First-principles data

| crystal | symmetry | method | result | measured |
|---|---|---|---|---|
| Sr2NF | Fd-3m | r2SCAN | dω/dP of the highest-frequency phonon 6.5 cm-1/GPa; Grüneisen parameter of the highest-frequency mode 0.87; minimum Grüneisen coefficient of vibrational modes with wavenumbers of at least 50 cm-1 0.16; bulk modulus 62 GPa | - |
| tetragonal SrVHO$_2$ | P4/mmm, tetragonal | r2SCAN | dω/dP of the highest-frequency phonon 26.2 cm-1/GPa; Grüneisen parameter of the highest-frequency mode 2.47; minimum Grüneisen coefficient of vibrational modes with wavenumbers of at least 50 cm-1 -0.08; bulk modulus 135 GPa | - |
| orthorhombic NaZnMoO$_4$(OH) | Pnma, orthorhombic | r2SCAN | dω/dP of the highest-frequency phonon -9.8 cm-1/GPa; Grüneisen parameter of the highest-frequency mode -0.17; minimum Grüneisen coefficient of vibrational modes with wavenumbers of at least 50 cm-1 -1.1; bulk modulus 62 GPa | - |
| AgInTe2 | I-42d | r2SCAN+rVV10 | dω/dP of the highest-frequency phonon 5.9 cm-1/GPa; Grüneisen parameter of the highest-frequency mode 1.60; minimum Grüneisen coefficient of vibrational modes with wavenumbers of at least 50 cm-1 -1.2; bulk modulus 45 GPa | bulk modulus 34.01 GPa (powder) |
| chalcopyrite CdSnP2 | I-42d | r2SCAN+rVV10 | dω/dP of the highest-frequency phonon 6.7 cm-1/GPa; Grüneisen parameter of the highest-frequency mode 1.29; minimum Grüneisen coefficient of vibrational modes with wavenumbers of at least 50 cm-1 -1.8; bulk modulus 68 GPa | - |
| tetragonal Cu$_2$O (cuprous oxide) | I4$_1$/amd, tetragonal | r2SCAN | dω/dP of the highest-frequency phonon 2.4 cm-1/GPa; Grüneisen parameter of the highest-frequency mode 0.22; minimum Grüneisen coefficient of vibrational modes with wavenumbers of at least 50 cm-1 -4.2; bulk modulus 60 GPa | Cu2O (Pn-3m): bulk modulus 111.96 GPa (298 K, adiabatic) |
| rhombohedral InAlAs$_2$ (indium aluminum arsenide) | R3m, rhombohedral | r2SCAN+rVV10 | dω/dP of the highest-frequency phonon 5.8 cm-1/GPa; Grüneisen parameter of the highest-frequency mode 1.10; minimum Grüneisen coefficient of vibrational modes with wavenumbers of at least 50 cm-1 -1.7; bulk modulus 68 GPa | - |
| L21 Fe$_2$TiSi | - | r2SCAN | dω/dP of the highest-frequency phonon 2.7 cm-1/GPa; Grüneisen parameter of the highest-frequency mode 1.90; minimum Grüneisen coefficient of vibrational modes with wavenumbers of at least 50 cm-1 1.62; bulk modulus 251 GPa | - |
| hexagonal Y$_3$Mg$_7$Ru intermetallic | P6$_3$/mmc, hexagonal | r2SCAN | dω/dP of the highest-frequency phonon 10.2 cm-1/GPa; Grüneisen parameter of the highest-frequency mode 1.37; minimum Grüneisen coefficient of vibrational modes with wavenumbers of at least 50 cm-1 0.3; bulk modulus 44 GPa | - |
| monoclinic Al$_2$Ge$_2$O$_7$ | C2/c, monoclinic | r2SCAN | dω/dP of the highest-frequency phonon 4.0 cm-1/GPa; Grüneisen parameter of the highest-frequency mode 0.47; bulk modulus 116 GPa | - |
| CuFeP2O7 | P1 | r2SCAN+U | dω/dP of the highest-frequency phonon 6.0 cm-1/GPa; Grüneisen parameter of the highest-frequency mode 0.52; minimum Grüneisen coefficient of vibrational modes with wavenumbers of at least 50 cm-1 -0.24; bulk modulus 99 GPa | - |
| LaRu2Ge2 | I4/mmm | r2SCAN | dω/dP of the highest-frequency phonon 2.6 cm-1/GPa; Grüneisen parameter of the highest-frequency mode 1.13; minimum Grüneisen coefficient of vibrational modes with wavenumbers of at least 50 cm-1 0.8; bulk modulus 122 GPa | - |
| 3R-calcium disilicide | R$\bar{3}$m, rhombohedral | r2SCAN | dω/dP of the highest-frequency phonon 6.3 cm-1/GPa; Grüneisen parameter of the highest-frequency mode 0.99; minimum Grüneisen coefficient of vibrational modes with wavenumbers of at least 50 cm-1 0.86; bulk modulus 67 GPa | - |
| rhombohedral Sr$_3$ScCrO$_6$ (strontium scandium chromium oxide) | R$\bar{3}$c, rhombohedral | r2SCAN+U | dω/dP of the highest-frequency phonon 4.5 cm-1/GPa; Grüneisen parameter of the highest-frequency mode 0.88; minimum Grüneisen coefficient of vibrational modes with wavenumbers of at least 50 cm-1 0.47; bulk modulus 122 GPa | - |
| hexagonal LaPt$_2$B (lanthanum platinum boride) | P6$_2$22, hexagonal | r2SCAN | dω/dP of the highest-frequency phonon 6.1 cm-1/GPa; Grüneisen parameter of the highest-frequency mode 1.35; minimum Grüneisen coefficient of vibrational modes with wavenumbers of at least 50 cm-1 0.3; bulk modulus 135 GPa | - |
| orthorhombic LaPdIn$_2$ intermetallic | Cmcm, orthorhombic | r2SCAN | dω/dP of the highest-frequency phonon 3.7 cm-1/GPa; Grüneisen parameter of the highest-frequency mode 1.80; minimum Grüneisen coefficient of vibrational modes with wavenumbers of at least 50 cm-1 1.5; bulk modulus 75 GPa | - |